r2SCAN+rVV10 run on C8H14ClN3O4S in P2_1 finished: energy above the hull (EAH) = 186 meV atom⁻¹, atomisation energy per atom = 4.44 eV atom⁻¹, crystal density = 1.62 g/cc
DFT-r2SCAN run on KPuN2 in R-3m finished: L* value = 49, a* = 2, b* (CIELAB color) = -13, chroma (C*ab) = 14
DFT-r2SCAN run on CaCuAgIn in F-43m (remark: metallic, and in good metals electrons carry most of the heat) finished: ratio of bulk modulus to shear modulus = 4.10, speed of longitudinal sound waves = 3.56 km s⁻¹, transverse sound velocity = 1.53 km s⁻¹, average acoustic velocity = 1.73 km s⁻¹, Debye temperature (ΘD) = 189 K, κL,min = 0.50 W m-1 K-1
DFT-HSE06 run on CoTa3(PO4)6 in P1 finished: largest absolute integrated magnetization in any Co atomic sphere = 3.21 Bohr magnetons
DFT-r2SCAN run on Ca2PtAs2 in C2/m finished: reflectivity at 450 nm = 37 %, reflectivity at 550 nm = 39 %, reflectivity at 633 nm = 40 %, reflectivity at 650 nm = 40 %
r2SCAN+U run on RbCo(SO4)2 in C2/m finished: valence-band separation Ev1 − Ev2 within the VBM spin channel = 0.06 eV
HSE06 with spin–orbit coupling run on GaP1−xSbx (x = 0.75)/In0.125Al0.875As0.0625P0.9375 interface, (110) orientation, at the in-plane lattice constant of In0.176Ga0.824As finished: CBO (In0.125Al0.875As0.0625P0.9375 relative to GaP0.25Sb0.75) = -0.0737 eV, VBO (GaP0.25Sb0.75 relative to In0.125Al0.875As0.0625P0.9375) = 1.52 eV, calculated band gap of GaP0.25Sb0.75 = 0.508 eV, calculated band gap of In0.125Al0.875As0.0625P0.9375 = 1.96 eV
DFT-HSE06 run on (1 1 0) LiGaSi2O6 clinopyroxene surface in C2/c, O termination above GaO, from the bulk band edges finished: surface electron affinity = 2.8 eV
AM05 run on PtCu3 in Pmm2 finished: ΔEf = -0.1 eV atom⁻¹; vs measured: PtCu3 (Pm-3m): formation enthalpy -43.2 kJ/mol, or -0.112 eV per atom
DFT-r2SCAN run on CoNiSi in Pnma finished: compression modulus = 210 GPa
HSE06 with spin–orbit coupling run on tetragonal aluminium sulfide, conduction electrons finished: maximum S²σ/τ at 300 K for abs(S) ≥ 100 μV/K = 6.1 ×10¹⁰ W/(m K² s)
DFT-r2SCAN run on MoRu3 in P-6m2 finished: ΔEf = 0.1 eV atom⁻¹
DFT-HSE06 run on baddeleyite-type hafnia, Ca incorporated on the Hf sublattice (Ca_{Hf}) (remark: the host may rearrange around Ca_Hf(0); shallow levels aren't counted) finished: most positive stable charge state = 0 e
DFT-r2SCAN run on SrCaCuGeSi2 in Fmmm (remark: metallic, and in good metals electrons carry most of the heat) finished: ratio of bulk modulus to shear modulus = 1.29, speed of longitudinal sound waves = 5.79 km s⁻¹, transverse sound velocity = 3.57 km s⁻¹, average acoustic velocity = 3.94 km s⁻¹, Debye temperature (ΘD) = 420 K, κL,min = 0.92 W m-1 K-1
DFT-r2SCAN run on Y5Rh2Ge in I4/mcm finished: ΔEf = -0.7 eV atom⁻¹
MN15-L run on NbNi2 in Fd-3m, +1.6% biaxial strain in the (001) plane finished: electronic density of states near the Fermi level (within about 0.2 eV) = 1.702 states/eV per atom